Fe2Ge (P-3m1, no. 164) | DFT-r2SCAN | average volume per atom 12.3 Å^3/atom
PbTiO3 (R3m, no. 160) | HSE12s | average volume per atom 12.2 Å^3/atom; vs measured: PbTiO3 (P4mm): volume = 12.68 Å³/atom (298 K, diffraction)